First-principles data

In the lab, PbO2 (P42/mnm) shows a highest zone-centre phonon of 653 cm⁻¹ (Raman). When orthorhombic lead dioxide (PbO2) (Pnnm, #58) is calculated with LDA (remark: without LO-TO splitting), the highest Γ-point phonon frequency is 639 cm-1. We ran PBEsol+D3(BJ) on Te replacing Br in tetragonal Li2ClBr (P-4m2, #115) (1/8 substitution) and found that its net μ_spin per cell is 1 μ_B and its largest atomic spin magnetic moment is 0.377 μ_B. We ran r²SCAN with HSE06 band edges on Cl replacing O in sillenite Bi12TiO20 (Wyckoff 8c, x = 0.19, y = 0.19, z = 0.19, in the chemical potential limit that most favors the defect) and found that its E_f(q = +1, EF = E_VBM) is -0.79 eV and its E_f(q = -1, EF = E_VBM) is 5.92 eV. When cubic Rb2NaScAt6 (Fm-3m, #225) is calculated with r²SCAN shifted to the HSE06 gap + SOC, the refractive index extrapolated to infinite wavelength is 2.11, the high-frequency dielectric constant is 4.45, the real part of the complex refractive index at 589 nm is 2.33, the direct-transition absorption onset at α = 1 × 10⁴ cm⁻¹ is 2.50 eV, the calculated onset–gap separation (E_onset − E_gap) is 0.06 eV and the direct-transition absorption onset at α = 10 × 10⁴ cm⁻¹ is 2.70 eV. When rhombohedral Nd4Si3S12 (R3c, #161) is calculated with r²SCAN, the rms atomic displacement of neodymium per Cartesian direction at 298 K is 0.113 angstrom, the rms atomic displacement of silicon per Cartesian direction at 298 K is 0.091 angstrom and the rms atomic displacement of sulfur per Cartesian direction at 298 K is 0.108 angstrom. When IrRu5 (Cmmm) (at 12 GPa) is calculated with MS0, the density of states within about 0.2 eV of the Fermi energy is 0.898 states/eV per atom. We ran r²SCAN on hexagonal Sc6Bi2As (P-62m, #189) and found that its plasma frequency ωp is 1.30 eV, its rms Fermi velocity ⟨v_F²⟩^(1/2) is 1.74 ×10⁵ m/s, its figure of merit ρ0λ is 53.5 ×10⁻¹⁶ Ω m², its minimum plasma energy ħω_p is 1.24 eV, its Drude plasma energy (maximum over directions) is 1.42 eV and its ρ × λ (best axis) is 48.3 ×10⁻¹⁶ Ω m². We ran r²SCAN on cubic VMnCoGa (P-43m, #215) and found that its incompressibility is 96 GPa. When monoclinic CaZrFe2Si2C (Cm, #8) is calculated with r²SCAN, the maximum ρλ over the transport axes is 79.1 ×10⁻¹⁶ Ω m². We ran r²SCAN on In replacing Sn (next to 3 Ge and 1 Sn) in monoclinic Sn3Ge5Si4 (Cm, #8) (1/9 substitution) and found that its calculated E_gap (HOMO-LUMO) is 0.000 eV. We ran r²SCAN on orthorhombic NiPt5Al2 (Pbam, #55) and found that its main component Vzz of the EFG tensor at Ni is -2.60 ×10²¹ V/m², its η of the EFG at Ni is 0.64, its Ni NQCC (absolute value) is 10.2 MHz, its highest ν_NQR(Ni) is 5.44 MHz, its main component Vzz of the EFG tensor at Al is 0.67 ×10²¹ V/m² and its η of the EFG at Al is 0.52. We ran r²SCAN on melt-quenched amorphous La2O3-Y2O3 (28 mol% Y2O3, balance La2O3) (remark: a learned potential made the glass) and found that its static relative permittivity is 24.1. We ran r²SCAN+rVV10 with HSE06 band edges on I-42d CuAlSe2(110) on F-43m AlP(110) (remark: this method missed its lab check) and found that its Ec(CuAlSe2) - Ec(AlP) is 0.36 eV. We ran r²SCAN on monoclinic Sr4RhAg2 (C2/m, #12) and found that its unscreened Drude ħω_p is 2.96 eV, its lowest unscreened intraband plasma energy over electric-field directions is 2.73 eV, its energy of the lowest plasmon mode is 7.63 eV, its localized surface plasmon resonance quality factor −ε1/ε2 at 633 nm is 0.59, its solar absorptance of an opaque sample is 41 % and its visible transmittance T_vis at a film thickness of 10 nm is 44 %. When monoclinic alumina(100) covered by molybdenum disilicide (101) is calculated with r²SCAN+rVV10 (remark: this method failed a lab check: work of separation), the ideal work of separation (W_sep) is 0.38 J/m2. When monoclinic Rb2HfO2(OH)2 (C2/m, #12) is calculated with r²SCAN, the main component Vzz of the EFG tensor at Rb is 6.31 ×10²¹ V/m², the η of the EFG at Rb is 0.22, the Rb NQCC (absolute value) is 20.4 MHz, the highest ν_NQR(Rb) is 10.3 MHz, the main component Vzz of the EFG tensor at Hf is -24.7 ×10²¹ V/m² and the η of the EFG at Hf is 0.67. We ran HSE06 on Be replacing Al next to Si replacing Al in zinc-blende aluminum arsenide and found that its defect magnetic moment μ in the q = 0 state is 0 μ_B. When melt-quenched amorphous In2O3-GeO2 (molar ratio 55:45) is calculated with r²SCAN+rVV10 (remark: a learned potential made the glass), the Cahill-Watson-Pohl minimum thermal conductivity at room temperature is 0.88 W/(m·K), the Cahill-Pohl minimum thermal conductivity at high temperature is 0.98 W/(m·K), the compressional wave velocity is 4.86 km s⁻¹ and the shear-wave velocity VS is 2.44 km s⁻¹. We ran HSE06 on tetragonal Sn6Si3C (I-4m2, #119) (under 4 GPa pressure) and found that its calculated electronic band gap is 0.00 eV. We ran r²SCAN and r²SCAN+rVV10 on orthorhombic Mg3HgSe4 (Pmn21, #31) and found that its largest ωLO among the polar modes is 333 cm-1. We ran r²SCAN on the tetragonal Mg3Pd13Si2 (115) surface (P4/mmm, #123) and found that its electron work function is 4.71 eV. When the O vacancy in 1:2 ordered perovskite barium magnesium niobate (on the 6i (0.17, 0.83, 0.67) site) is calculated with r²SCAN with HSE06 band edges (remark: further charges may be stable), the zero-phonon line for hole capture in charge state +1 is 3.51 eV. We ran r²SCAN on rhombohedral La3Ni2RhPt6 (R-3m, #166) (remark: metallic, and in good metals electrons carry most of the heat) and found that its bulk modulus divided by modulus of rigidity is 2.63, its longitudinal sound velocity is 4.23 km s⁻¹, its shear wave velocity is 2.13 km s⁻¹, its average sound velocity is 2.39 km s⁻¹, its T_Debye is 270 K and its amorphous limit of the lattice thermal conductivity is 0.68 W/(m·K). We ran r²SCAN+rVV10 on P63/mmc Zr(10-10) on P21/m HfSe3(001) and found that its minimum distance across the interface d_min is 2.54 angstrom and its interface dipole potential is -0.924 eV. When Fe replacing Ta in argyrodite-type Ag7TaS6 (Pc, #7) is calculated with DD-RSH-CAM, the ε(−/0) − Ev is 0.23 eV, the Ec − ε(−/0) is 1.73 eV, the ε(2−/−) − Ev is 0.72 eV and the Ec − ε(2−/−) is 1.25 eV. We ran r²SCAN on tetragonal LaFeP2 (P4/nmm, #129) and found that its avg. Bader charge (La) is 1.55 e, its avg. Bader charge (Fe) is 0.43 e and its avg. Bader charge (P) is -0.99 e. When tetragonal Ca2Ni3IrGa4 (P-4m2, #115) is calculated with r²SCAN, the unscreened Drude ħω_p is 4.21 eV, the lowest unscreened intraband plasma energy over electric-field directions is 3.51 eV, the energy of the lowest plasmon mode is 13.83 eV, the localized surface plasmon resonance quality factor −ε1/ε2 at 633 nm is 0.68, the solar absorptance of an opaque sample is 33 % and the visible transmittance T_vis at a film thickness of 10 nm is 30 %. When monoclinic Ru2As3P (Pm, #6) is calculated with r²SCAN + SOC (remark: The undoped crystal's own electrons and holes change the coefficient by 10 μV/K or more up to 10¹⁸ per cm³ at 600 K and up to 10²⁰ at 900 K, and the second set's often at heavier doping and lower temperature too. Those values hang on the gap, and on giving electrons and holes the same relaxation time. r2SCAN usually makes a gap too narrow. HSE06 gives these bands a gap of 0.84 eV), the Seebeck coefficient S of the undoped material in its most conductive direction at room temperature is 412 μV/K, the Seebeck coefficient S of the undoped material in its most conductive direction at 600 K is 154 μV/K, the Seebeck coefficient S of the undoped material in its most conductive direction at 900 K is 47 μV/K, the intrinsic thermopower along the second most conductive direction at room temperature is 275 μV/K, the intrinsic thermopower along the second most conductive direction at 600 K is 43 μV/K and the intrinsic thermopower along the second most conductive direction at 900 K is -48 μV/K. We ran r²SCAN+U+rVV10 on monoclinic YCrCl6 (C2, #5) and found that its in-plane electron effective mass is 6.8 mₑ, its DOS effective mass md* of the conduction band is 4.7 mₑ, its NC (300 K) is 2.5e+20 cm^-3, its gap to the next-higher conduction band in the same spin channel is 0.05 eV, its ΔE from CBM to opposite-spin CBM is 1.15 eV and its effective mass (holes) is 3.6 mₑ. When tetragonal PdPt3 (I4/mmm, #139) is calculated with r²SCAN, the Js is 0.28 T and the DOS spin polarization at EF is -25 %. We ran r²SCAN on tetragonal HfZrRh2Sb2 (P-4m2, #115) and found that its ΔEf is -1.10 eV per atom. We ran PBEsol on antifluorite lithium oxide (ε = +2.4% along [110], all other strain components zero) and found that its average distance from each atom to its closest neighbor is 1.981 angstrom, its minimum first-shell distance around O is 1.981 angstrom and its longest center-to-vertex distance in the O coordination polyhedron is 2.013 angstrom.